Within r2SCAN, monoclinic Pd3NiTiZrHfAs4 (space group #6) is found to have a principal component of the electric field gradient at the hafnium site of -7.92 ×10²¹ V/m², an EFG asymmetry parameter η at the Hf site of 0.03, an absolute value of eQV_zz/h at the hafnium nucleus of 646 MHz, a frequency of the uppermost Hf NQR line of 138 MHz, a principal component of the electric field gradient at the zirconium site of -4.68 ×10²¹ V/m² and an EFG asymmetry parameter η at the Zr site of 1.

monoclinic Cs3ScNp2S6 (cesium scandium neptunium sulfide) (space group #12) was studied in r2SCAN+rVV10 shifted to the HSE06 gap, where its theoretical absorption threshold measured from the band-gap energy equals 0.26 eV, its direct absorption edge (α = 10 μm⁻¹) equals 1.89 eV, its coefficient of direct absorption for 589 nm light equals 13 per μm and its theoretical maximum power conversion efficiency of a 0.5 μm thick solar cell from direct absorption equals 23.7 %.

As_{Sb} in cubic ZrRhSb (zirconium rhodium antimonide) (space group #216) (in the growth that favours it most) was studied in r2SCAN with HSE06 band edges, where its formation energy in the 0 charge state with the Fermi level at the valence band maximum equals 0.22 eV.

Within r2SCAN+rVV10, orthorhombic Cs2CuCl4 (cesium tetrachlorocuprate) (space group #62) is found to have a modulus of rigidity of 6.3 GPa, an E of 16.7 GPa, a transverse contraction ratio of 0.33, a mass density of 3.54 g/cm^3, a bulk modulus of 16.8 GPa and a universal anisotropy index A^U of 1.3. Measurements on it find a bulk modulus of 15 GPa.

Within HSE06, interstitial H in Cs4Mg3H10 (space group Cmce) is found to have a (+1/−1) defect level above the top of the valence band of 2.68 eV and a (+1/−1) defect level below the bottom of the conduction band of 1.58 eV.

TiW (space group Pmmn) was studied in r2SCAN (remark: metallic, and in good metals electrons carry most of the heat), where its bulk modulus divided by modulus of rigidity equals 2.52, its v_l equals 4.93 km s⁻¹, its v_t equals 2.51 km s⁻¹, its v_m equals 2.81 km s⁻¹, its Debye temperature θ_D equals 331 K and its theoretical minimum κ_L equals 0.86 W/(m K).

Within Boltzmann equation in r2SCAN+U, Ni(ClO4)Cl (space group C2/c) (temperature: 300) is found to have an average phonon linewidth-to-frequency ratio at room temperature from the Boltzmann transport equation with r2SCAN+U of 24.97 %.

Within r2SCAN+rVV10, monoclinic WNb2Se2S4 (space group #8) is found to have a mean energy of the filled sulfur 3p states measured from the Fermi level of -3.16 eV.

Within r2SCAN with HSE06 band edges, Zr_{Sc} in trigonal AgScSe2 (silver scandium selenide) (space group #164) is found to have a no. of unpaired e⁻ (charge +1) of 0.00 and a no. of unpaired e⁻ (charge 0) of 1.

Within r2SCAN, the (001) facet of monoclinic La7Nb16N32 (lanthanum niobium nitride) (space group #6) (remark: on the LaN3 side of (001), next to N and Nb) is found to have a kinetic barrier to dissociative adsorption of H2 gas with the r2SCAN meta-GGA of 0.19 eV, a transition-state (TS) energy for H2 splitting at the r2SCAN level of 0.19 eV and a r²SCAN co-adsorption energy of adjacent H2 fragments of -0.41 eV.

Sm2US5 (space group Pnma) (at 300 K) was studied in r2SCAN, where its third-order force as a percentage of the second-order force for classical thermal displacements equals 17, its Γ_4ph as a percentage of Γ_total for heat-carrying phonons equals 3 and its 100 × κ_C/(κ_P + κ_C) equals 12.

Al3Si (space group Pm-3m) was studied in r2SCAN, where its electronic DOS at the Fermi energy equals 0.36 per eV per atom.

Within HSE06, trigonal PtRbO6I (space group #149) is found to have a theoretical E_g (direct) of 3.846 eV.

orthorhombic La12SnSi5 (lanthanum tin silicide) (space group #71) was studied in r2SCAN, where its maximum spin moment within an atomic sphere equals 0.19 Bohr magnetons.

The (H_{i}–Nb_{Ti}) defect complex in rutile titanium dioxide (space group #136) was studied in HSE06 (remark: sensitive to the host's soft mode), where its metastable (+2/+1) defect level above the top of the valence band equals 3.19 eV, its metastable (+2/+1) defect level below the bottom of the conduction band equals 0.20 eV, its metastable (+1/0) defect level above the top of the valence band equals 3.16 eV and its metastable (+1/0) defect level below the bottom of the conduction band equals 0.23 eV.

Within r2SCAN, tetragonal Mn3Pd4Ge (manganese palladium germanide) (space group #139) is found to have an unscreened free-carrier plasma energy ħω_p of 3.42 eV, a minimum unscreened plasma energy over polarizations of 3.17 eV, a plasmonic FOM (−Re ε/Im ε) at 633 nm of 0.05, an α_s (opaque sample) of 42 %, a daylight transmission at 10 nm thickness of 21 % and a width of the photon-energy range with hyperbolic dispersion of 0.00 eV.

Within r2SCAN, tetragonal intermetallic YbAg2 (space group #139) is found to have a real relative permittivity (n² − k²) at 633 nm of -9.9 and an ε″(633 nm) of 9.9.

Within r2SCAN, Cs3PuO4(OH)2·H2O (space group P21/c) is found to have a modulus of rigidity of 9.1 GPa, an E of 24.5 GPa, a transverse contraction ratio of 0.34, a mass density of 5.10 g/cm^3, a bulk modulus of 25.0 GPa and a universal anisotropy index A^U of 0.26.

Within r2SCAN+rVV10, a-Hf32.5Lu4.9O43.2N19.4 (remark: a learned potential made the glass) is found to have a ρ of 9.84 g/cm^3.

The (11-21) surface of YPdSn (space group P-62m) (ending in 2 Pd over 2 Y) was studied in r2SCAN, where its work function equals 3.6 eV.

Within r2SCAN+rVV10, orthorhombic RePOCl8 (space group #62) is found to have a Re-site μ_spin magnitude (incl. SOC) of 1.00 Bohr magnetons and a total spin mag. moment incl. SO coupling of 1.93 μB per formula unit.

Within HSE06, monoclinic LaTaN3 (lanthanum tantalum nitride) (space group #8) is found to have a theoretical E_g of 2.4 eV.

Within PBE0, Li on Al's site next to Li on Al's site in wurtzite AlN (space group P63mc) (remark: Li_Al–Li_Al can rearrange into a lower defect) is found to have a binding energy for Li_{Al}′ + Li_{Al}^× ⇌ (Li_{Al}–Li_{Al})′ (positive if bound) of 0.46 eV, a binding energy for Li_{Al}′ + Li_{Al}′ ⇌ (Li_{Al}–Li_{Al})′′ (positive if bound) of -0.16 eV and a binding energy for Li_{Al}′′ + Li_{Al}′ ⇌ (Li_{Al}–Li_{Al})′′′ (positive if bound) of -0.55 eV.

Within r2SCAN+U, BaYMn2O5 (space group P4/mmm) is found to have a maximum spin moment within an atomic sphere of 3.68 Bohr magnetons. As measured, BaYMn2O5 (P4/nmm) has an ordered moment of 2.91 μB (for Mn, powder neutron diffraction).

Within r2SCAN+rVV10, the (101) facet of tetragonal NdScSb (neodymium scandium antimonide) (space group #139) (Nd-terminated, with Sc beneath) is found to have a work function of 3.2 eV.

Within r2SCAN+rVV10, C2/m TaTe2(20-1) on Pm-3m AuZn(110) is found to have a work of separation of 0.801 J/m^2, a shortest distance across the interface of 2.76 Å and a contact potential difference (CPD) of 0.0649 eV.

trigonal GeSi2 (space group #164) (+2.4% biaxial strain in the (0001) plane, other dimensions held) was studied in PBEsol, where its E_strained − E_unstrained equals 15.78 meV per atom and its average in-plane stress (σ_xx + σ_yy)/2 (tensile > 0) equals 4.784 GPa.

AuTeBr8 (space group P-1) was studied in r2SCAN+rVV10, where its average QTAIM atomic volume of Au equals 22.1 Å³, its average QTAIM atomic volume of Te equals 21.0 Å³ and its average QTAIM atomic volume of Br equals 35.1 Å³.

C_{As} in chalcopyrite cadmium tin arsenide (in the growth that favours it most) was studied in r2SCAN+rVV10 with HSE06 band edges, where its formation energy in the 0 charge state with the Fermi level at the valence band maximum equals 3.00 eV and its formation energy in the -1 charge state with the Fermi level at the valence band maximum equals 3.02 eV.

tetragonal Cu2Y2O2TeS (space group #99) was studied in r2SCAN with spin–orbit coupling, where its spin splitting of the valence band equals 0.00 meV, its linear spin-splitting coefficient for holes equals 0.06 eV Å and its conduction-band spin splitting equals 0.00 meV.

monoclinic Sr2Pd3O8 (strontium palladium oxide) (space group #12) was studied in r2SCAN, where its cell volume per atom equals 14 A^3/atom.

tetragonal intermetallic LaZrIn6 (space group #123) was studied in r2SCAN, where its absolute value of eQV_zz/h at the zirconium nucleus equals 17.5 MHz and its frequency of the uppermost Zr NQR line equals 5.24 MHz.